First-principles data

Compound	Space group	Case	Theory	Remark	Result	lab value
Hf3Ni2CuAl3	P-62m	-	r2SCAN	-	plasma energy 3.16 eV; Fermi velocity vF (rms) 3.97 ×10⁵ m/s; λ × ρ0 21.7 ×10⁻¹⁶ Ω m²; minimum plasma energy ħω_p 1.44 eV; ωp,max 5.08 eV; product of resistivity and electron mean free path along the most favourable axis 9.05 ×10⁻¹⁶ Ω m²	-
MoSTe/phosphorene heterobilayer	-	-	r2SCAN+rVV10	-	binding energy Eb 19.03 meV/Å^2; interlayer spacing 3.721 Å; interfacial dipole -0.128 eV	-
BaCu6P2	P4/mmm	-	r2SCAN	-	bulk modulus 84 GPa	-
KErO2	R-3m	interstitial O, in the growth that favours it most	r2SCAN with HSE06 band edges	-	formation energy ΔEf with the Fermi level at the center of the bandgap 2.38 eV	-
LiNi4Zn8	I4/mmm	-	r2SCAN	-	formation energy from the elements -0.23 eV/atom	-
Ca2Pt4Ge3Si	P-4m2	-	r2SCAN	elastically unstable	elastic constant C11 169 GPa; elastic constant C12 70.5 GPa; elastic constant C13 115 GPa; elastic constant C33 190 GPa; elastic constant C44 41.1 GPa; elastic constant C66 -5.7 GPa	-
YInS2	R3m	-	HSE06 + spin-orbit coupling	-	intrinsic Seebeck coefficient at 900 K 383 uV/K	-
C8H8HoNO9	P-1	-	r2SCAN+rVV10	-	Vzz(N) -3.09 ×10²¹ V/m²; N-site field-gradient asymmetry parameter 0.89; size of the N NMR quadrupolar coupling CQ 1.53 MHz; highest zero-field quadrupole resonance frequency of the N nuclei 1.48 MHz	-
Pb4GaVO8	Cmmm	at p = 2 GPa	r2SCAN	doubtful	me* 1.48 m₀	-
C5H4MnN2O5	P21	-	r2SCAN+rVV10	-	formation energy from the elements -0.80 eV/atom	-
TbB4	P4/mbm	-	r2SCAN+D3	-	atomic volume 10.1 Å³ per atom	volume = 10.25 Å³/atom (diffraction)
La2Te2S	R-3m	-	r2SCAN+D3(BJ)	-	formation energy from the elements -1.90 eV/atom	-
antifluorite Be2B	-	-	r2SCAN	-	unscreened Drude plasma energy 9.21 eV; lowest plasmon energy 3.89 eV; width of the transparent region above the plasmon frequency 1.67 eV; plasmonic figure of merit −ε′/ε″ at 633 nm 9.9; absorptance averaged over the solar spectrum in the opaque limit 5 %; visible light transmittance of a 10 nm film 50 %	-
Pd2Si	R-3m	-	r2SCAN	-	Vzz(Si) 2.93 ×10²¹ V/m²; Si-site field-gradient asymmetry parameter 0.00	-
NbTe3Se8	C2/m	-	rVV10	-	bulk modulus 35 GPa	-
HfRuBr6	P-31m	-	HSE06+BSE	-	energy of the first bright exciton 2.424 eV	-
NdCuS2	P21/c	Nd_i	r2SCAN with HSE06 band edges	further charges may be stable; 4f levels left out	ε(+3/+2) − Ev 1.47 eV; Ec − ε(+3/+2) 0.59 eV; ε(+2/+1) − Ev 1.63 eV; Ec − ε(+2/+1) 0.43 eV; ε(+1/0) − Ev 2.05 eV; Ec − ε(+1/0) 0.02 eV	-
Ba2CdThTe5	Cmc21	-	r2SCAN+rVV10	-	nearest-neighbour bond length d(Cd–Te) 2.74 Å; nearest-neighbour bond length d(Th–Te) 3.08 Å; nearest-neighbour bond length d(Ba–Te) 3.43 Å	-
KMgP	P4/nmm	-	HSE06	-	net magnetization 0.00 μB/atom	-
Sc2WO6	P42/mnm	V_O, Wyckoff position 4f (0.29, 0.29, 0), growth conditions most favorable for the defect	r2SCAN with HSE06 band edges	further charges may be stable	formation energy ΔEf with the Fermi level at the center of the bandgap 0.44 eV	-
Ca2Cu2Sn3	C2/m	-	r2SCAN	-	atomic volume 22.8 Å³ per atom	-
C25H32N2O7	P1	-	r2SCAN+rVV10	-	occupation n_2p per N atom 3.3; normalized first moment of the occupied N 2p projected density of states about the VBM -4.51 eV	-
NaAuSe	Cmme	-	N12	without LO-TO splitting	top zone-centre optical mode 237 cm^-1	-
CaCu(AsO4)(OH)	P212121	at a temperature of 600 K	r2SCAN	-	frequency ω at which the normalized cumulative κL reaches 50% 61 cm^-1; frequency ω at which the normalized cumulative κL reaches 90% 140 cm^-1	-
C-type Tb2O3	-	-	r2SCAN	-	nearest-neighbour bond length d(Tb–O) 2.27 Å	-
LiAg3O2	Ibam	-	r2SCAN shifted to the HSE06 gap	-	n∞ 2.51; high-frequency dielectric constant 6.29; n(589 nm) 2.74; double refraction at long wavelengths 0.061; birefringence value (Δn) at λ = 589 nm 0.101; absorption threshold for vertical transitions at α = 1 μm⁻¹ 2.41 eV	-
macedonite (PbTiO3)	-	-	r2SCAN	-	mean force-constant self-term for Pb 105 N/m; mean force-constant self-term for Ti 390 N/m; mean force-constant self-term for O 173 N/m	-
Ba5Bi2	C2/c	-	r2SCAN+rVV10	-	net magnetization 0.00 μB/atom	-
MgPd(110) [Pm-3m] covered by Y3Ge4(001) [Cmcm]	-	-	r2SCAN+rVV10	-	W_sep 2.03 J/m2; shortest interatomic distance across the interface 2.53 Å; contact potential difference -0.22 eV	-
CdGaPS	R3m	-	r2SCAN	-	refractive index for light polarized perpendicular to the c axis 2.743; refractive index nc (E ∥ c) 2.719	-
CdS	P63mc	O_S, 2a site (0, 0, 0.13), most favorable growth conditions for the defect	r2SCAN+rVV10 with HSE06 band edges	-	E_f(q = +2, EF = E_VBM) 1.20 eV; E_f(q = 0, EF = E_VBM) 0.50 eV; E_f(q = -1, EF = E_VBM) 3.42 eV	-
C4H6N2O7SSr	P-1	-	r2SCAN+rVV10 shifted to the HSE06 gap	-	absorption threshold for vertical transitions at α = 1 μm⁻¹ 4.49 eV; calculated absorption threshold measured from the band-gap energy 0.07 eV; absorption threshold for vertical transitions at α = 10 μm⁻¹ 4.57 eV; absorption coefficient at 589 nm from direct transitions 0.00 per μm; photovoltaic efficiency limit of a 0.5 μm film from direct optical transitions 0.0 %	-